Simulation summary

Formula  Symmetry  System  Functional  Result  experimental value
CeCuSe2  #14  -  DFT-r2SCAN  other spins edge below the valence band top 0.49 eV; other spins edge above the conduction band bottom 0.17 eV  -
PtAl6  #12  -  EAM (force field)  lowest optical phonon at the zone centre (negative if imaginary) 84.64 cm⁻¹  -
3R-ScCuO2  -  uniaxial strain ε = -2.4% along [0001]  PET-MAD-S 1.6 (machine-learned potential)  volume 13 Å³/atom  unstrained ScCuO2 (R-3m): volume = 12.75 Å³/atom (diffraction)
Sc4PdSnO  #63  -  DFT-r2SCAN  volume 19 Å³/atom  -
wolframite-type MgMoO4  -  -  DFT-PBEsol  calculated smallest direct gap 2.608 eV  MgMoO4 (C2/m): band gap = 4.97 eV (single crystal, optical absorption edge)
zinc-blende GaAs  F-43m  interstitial Ag, in the growth that favours it most  r²SCAN with HSE06 band edges  formation energy with Fermi level in mid gap 2.18 eV  -
Fe9Ga7O24  #1  -  DFT-r2SCAN  net magnetic moment 0.0 μB/atom  -
LuOCl  #166  -  r²SCAN+rVV10  exfoliation energy 13.9 meV/Å²; exfoliation energy 27 meV/atom; layer ionisation energy 8.22 eV; layer electron affinity 3.16 eV  -